First-principles data

According to r2SCAN, LiCeMgHg in F-43m has a maximum local moment m_max of 1.07 Bohr magnetons, a μ_0M_s of 0.00 T, an absolute DOS spin polarization at E_F of 0.0 % and an E(lowest non-FM order) − E(FM) of -51.5 meV per magnetic atom.
According to PET-OMat-S (machine-learned potential), Cs4HgNi3F12 in R-3m has a C44 of 13.06 GPa, a Poisson's ratio (Hill) of 0.333, a v_L (polycrystal) of 3.501 km s⁻¹, a S-wave velocity of the polycrystalline material of 1.753 km s⁻¹ and a Debye temperature derived from elastic moduli of 224.0 K.
At the r2SCAN level, CdIn3 in Pm-3m shows a ρ of 7.53 g/cm3, a cohesive energy per atom of 2.04 eV/atom and a density of states at the Fermi level of 0.36 per eV per atom.
At the r²SCAN+rVV10 level, NaScAs2O7 in C2 shows a calculated band gap of 4.60 eV.
At the PBEsol, at 300 K with vibrations level, Hf3Mo2Ga3H in P6_3/mcm shows a vibrationally corrected PBEsol equilibrium volume at 300 K of 15.41 Å3/atom.
According to r²SCAN+rVV10, YBiTeS2 in R3m has a V/N of 28.0 Å3/atom.
At the r2SCAN level, KAu4Cd2 in I4/mmm shows a V/N of 21.0 Å3/atom.
At the PBEsol level, magnesium germanium nitride in P3m1 ((0001)-plane biaxial strain: -3%) shows a S-wave velocity of the polycrystalline material of 4.003 km s⁻¹ and a Debye temperature derived from elastic moduli of 591.9 K.
According to r²SCAN+U, Cs2CoAl2O5 in R-3m has a calculated band gap of 2.16 eV.
According to r2SCAN, Ni2FeS3 in R-3 has a net spin moment of 0.33 μ_B/atom.
According to HSE06, LiLuSe2 in P2/m has a V/N of 22.2 Å3/atom.
According to PBEsol on HSE06 bands with spin–orbit coupling, MgHgS2 in P-4m2 (-1% uniaxial strain along [001]) has an isotropically averaged electron mobility μ_e at 300 K of 211.4 cm2/V·s, a μ_e along the stress axis at 300 K of 211.3 cm2/V·s and a mean transverse electron mobility (⊥ to the loading axis, 300 K) of 211.4 cm2/V·s.
In the lab, LaAlGe (I41md) shows a volume of 23.23 Å³/atom (diffraction). At the PBEsol level, LaAlGe in I41md shows a V/N of 22.8 Å3/atom.
At the rev-vdW-DF2 level, ordered Sn0.5Ge0.5S in Pmc2_1 shows a ρ of 4.62 g/cm3 and an E_hull (compound itself excluded from the hull) of 22 meV atom⁻¹.
According to PBE+D3(BJ), a sheet of ZrTiSe4 in P2/m (4 layers) has a cleavage energy of 0.55 J/m^2.
At the r²SCAN+rVV10 level, rocksalt scandium antimonide shows a net spin moment of 0.00 μ_B/atom.
At the PBE level, a (111)-oriented AuCu3-type YPt3 surface shows an E_surf of 1.53 J/m^2.
At the MACE-MPA-0 (machine-learned potential) level, ZrTi2HfN4 in P4mm shows a formation enthalpy of -1.74 eV/atom.
According to PBE, Mo3C2P in R32 (-1% biaxial strain in the (0001) plane) has a perpendicular strain ε_⊥ along the (0001) normal of 0.607 %.
According to LDA, Hf2Ir in I4/mcm has a V/N of 18.8 Å3/atom.
When Cr2UO6 (phase not stated) is measured, the density is 7.31 g/cm³ (calculated from X-ray cell, powder X-ray diffraction). At the r²SCAN+rVV10 level, Cr2UO6 in Fddd shows a ρ of 7.32 g/cm3, an E_hull (compound itself excluded from the hull) of 44 meV atom⁻¹ and a cohesive energy per atom of 6.21 eV/atom.
According to PBE, LaTa2 in Fd-3m has a ρ of 11.94 g/cm3, an E_hull (compound itself excluded from the hull) of 347 meV atom⁻¹, a cohesive energy per atom of 6.49 eV/atom and a density of states at the Fermi level of 1.21 per eV per atom.
At the LDA (VWN) level, w-aluminum nitride (+4.5% equibiaxial strain in (0001), other strain components zero) shows an electron effective mass m* of 0.27 mₑ.
At the r²SCAN+rVV10 level, TlPrHgTe3 in R3m shows a V/N of 35.9 Å3/atom.